Calculations on Co9MnWV (R3m) with DFT-r2SCAN yield a nearest neighbours (Co–Co) of 2.44 Å, a nearest neighbours (V–Co) of 2.49 Å, a nearest neighbours (W–Co) of 2.51 Å and a nearest neighbours (Mn–Co) of 2.52 Å. Calculations on Cd3Mg2TeS4 (I-4m2) with HSE06 + SOC yield a undoped conductivity over relaxation time (a, 900 K) of 0.00023 ×10¹⁸ per Ω m s and a undoped conductivity over relaxation time (c, 900 K) of 0.00016 ×10¹⁸ per Ω m s. With DFT-HSE06, we obtain for gallium replacing silicon paired with a carbon vacancy in 4H-carborundum a binding energy (positive if they attract) (Fermi level at the valence band's top) of 1.69 eV, a binding energy (positive if they attract) (Fermi level at mid-gap) of 1.91 eV, a binding energy (positive if they attract) (Fermi level at the conduction band's bottom) of -0.04 eV and a binding energy (positive if they attract) (between neutral defects) of 3.02 eV. Calculations on CrCoCuO4 (P4122) with r²SCAN+U yield a site moments (Cu) of -0.65 μB, a site moments (Co) of 0.03 μB and a site moments (Cr) of 2.39 μB. Calculations on tetragonal CdGeAs2(110) with a cubic LaSn3(110) overlayer with r²SCAN+rVV10 (remark: this method failed a lab check: work of separation) yield a work of separation of 1.11 J/m². With r²SCAN with HSE06 band edges, we obtain for B vacancy in Ba2Ca(BO3)2 (C2/m) (remark: further charges may be stable) a transition level above valence band (+2/+1) of 0.57 eV, a transition level below conduction band (+2/+1) of 5.33 eV, a transition level above valence band (+1/-1) of 2.15 eV, a transition level below conduction band (+1/-1) of 3.75 eV, a transition level above valence band (-1/-3) of 2.89 eV and a transition level below conduction band (-1/-3) of 3.01 eV. With DFT-r2SCAN, we obtain for RuMo5Nb6 (Immm) a magnetic moment of 0.00 μB/atom. Calculations on In9Mg2Ca (P4/mmm) with DFT-r2SCAN yield a shear modulus of 12.7 GPa, a Young's modulus of 34.7 GPa, a Poisson ratio of 0.37, a density of 6.27 g/cm³, a hydrostatic bulk modulus of 44.1 GPa and a universal anisotropy index of 0.04. Calculations on a hydrogen interstitial in CaSiN2 (calcium silicon nitride) (Pbca) (under the most favorable growth conditions for the defect) with r²SCAN with HSE06 band edges yield a formation energy with Fermi level at valence band top (charge +1) of -0.79 eV and a formation energy with Fermi level at valence band top (charge -1) of 4.80 eV. With diffusion Monte Carlo on cohesion (with LDA's fixed nodes), we obtain for tetracalcium phosphate (TetCP) a cohesive energy by diffusion Monte Carlo of 5.73 eV per atom. Calculations on Pd5FeMn2 (I4/mmm) with DFT-r2SCAN yield a states at the Fermi level per eV per atom of its element (Mn 3d) of 0.18, a states at the Fermi level per eV per atom of its element (Fe 3d) of 1.97 and a states at the Fermi level per eV per atom of its element (Pd 4d) of 0.25. Calculations on a phosphorus interstitial in Al7BN8 (Cm) with r²SCAN with HSE06 band edges yield a transition level above valence band (+1/0) of 3.04 eV, a transition level below conduction band (+1/0) of 2.05 eV, a transition level above valence band (0/-1) of 3.34 eV, a transition level below conduction band (0/-1) of 1.74 eV, a transition level above valence band (-1/-3) of 4.22 eV and a transition level below conduction band (-1/-3) of 0.86 eV. Calculations on electrons in WMo3Te2Se6 (P3m1) with HSE06 + SOC yield a Seebeck coefficient at 900 K (doping 1e+18 per cm³) of -323 μV/K, a Seebeck coefficient at 900 K (doping 1e+19 per cm³) of -457 μV/K, a Seebeck coefficient at 900 K (doping 1e+20 per cm³) of -280 μV/K and a Seebeck coefficient at 900 K (doping 1e+21 per cm³) of -126 μV/K. Calculations on Ir6RuNi (P4/mmm) with DFT-r2SCAN yield a largest spin moment within a sphere of 0.66 μB. Calculations on GaSiTe3 (C2/m) with r²SCAN+rVV10 yield an electrons per atom (filled shells, Ga 4s) of 1.2, a band centre from the valence band top (filled shells, Ga 4s) of -6.37 eV, an electrons per atom (filled shells, Ga 4p) of 1.9, an electrons per atom (filled shells, Si 3p) of 2.5, an electrons per atom (filled shells, Te 5s) of 1.8 and a band centre from the valence band top (filled shells, Te 5s) of -11.06 eV. Calculations on TiNaSi2O6 pyroxene (C2/c) with DFT-r2SCAN (remark: the magnetic order is undecided) yield a largest atomic moment of 0.69 μB, a magnetisation of 0.11 T and a lead of parallel spins over the best other order of 0.0 meV per magnetic atom. Calculations on CuTmS2 (Pnma) with r²SCAN shifted to the HSE06 gap yield a refractive index at 589 nm (along a) of 2.65, a refractive index at 589 nm (along b) of 2.81 and a refractive index at 589 nm (along c) of 2.83. With DFT-r2SCAN, we obtain for Bi(CO3)F (P-62m) an energy above hull of 13 meV/atom, a cohesive energy of 4.90 eV/atom, a density of 6.76 g/cm³ and a formation energy with spin-orbit coupling of -1.579 eV/atom. Calculations on Co2Mo3Fe9 (Amm2) (P = 10 GPa) with DFT-PBEsol yield a magnetic moment of 1.36 μB/atom. Calculations on Ir2La3Ge4 (C2/m) with DFT-r2SCAN yield a formation energy of -0.91 eV/atom. Calculations on hcp nickel with DFT-r2SCAN yield a resistivity times mean free path along worst axis of 5.66 ×10⁻¹⁶ Ω m² and a spin polarisation of current of 26 %. Calculations on InSe(0001) (P63/mmc) with a cubic ScAl3(100) overlayer with r²SCAN+rVV10 yield a shortest distance across of 2.42 Å and an interface dipole of -1.14 eV. With DFT-r2SCAN, we obtain for Au2HfIn (P4/mmm) a mean Bader charge (Au) of -1.11 e, a mean Bader charge (Hf) of 1.68 e and a mean Bader charge (In) of 0.54 e. Calculations on NiHf3N (Cmcm) with PBEsol+DMFT yield a largest lasting moment of a d shell in the paramagnet of 0.051 μB, a largest instantaneous moment of a d shell of 1.062 μB and a mass enhancement of the quasiparticles of 1.063. With r²SCAN+rVV10 with HSE06 band edges, we obtain for 1L-MoSSe/1L-PbBi2Te4 an electron barrier from the lower sheet into the upper of 1.34 eV. With DFT-r2SCAN, we obtain for GaIr2Sr2Si (P4mm) a field gradient Vzz (Ga) of -0.26 ×10²¹ V/m², a field gradient's asymmetry (Ga) of 0.00, a quadrupole coupling size (Ga) of 1.06 MHz, a highest NQR line (Ga) of 0.529 MHz, a field gradient Vzz (Si) of 1.00 ×10²¹ V/m² and a field gradient's asymmetry (Si) of 0.00. With r²SCAN with HSE06 band edges, we obtain for interstitial H in BaGa2Si2O8 (C2/c) (in the growth that favours it most) a formation energy with Fermi level in mid gap of 0.75 eV. Calculations on SiBr4 (silicon(IV) bromide) (I-43m) with r²SCAN+D3(BJ) yield an electron effective mass of 1.19 m_e. With DFT-r2SCAN, we obtain for RhCoFe2 (P4/mmm) a site moments (Fe) of 3.28 μB, a site moments (Co) of 2.01 μB and a site moments (Rh) of 1.04 μB. With DFT-HSE06, we obtain for KCuSc2S4 (Cmcm) a calculated least direct gap of 1.88 eV and a calculated band gap with spin-orbit coupling of 1.65 eV. With DFT-PBEsol, we obtain for the (001) face of LaYS3 (lanthanum yttrium sulfide) (P21/m) (15.6 Å thin film) a surface energy of 0.71 J/m2. Calculations on AgP2VS6 (P2/c) with r²SCAN+D3(BJ) yield a volume of 20.1 Å³/atom. In the lab, AgP2VS6 (P2/c) shows a volume of 20.47 Å³/atom (diffraction).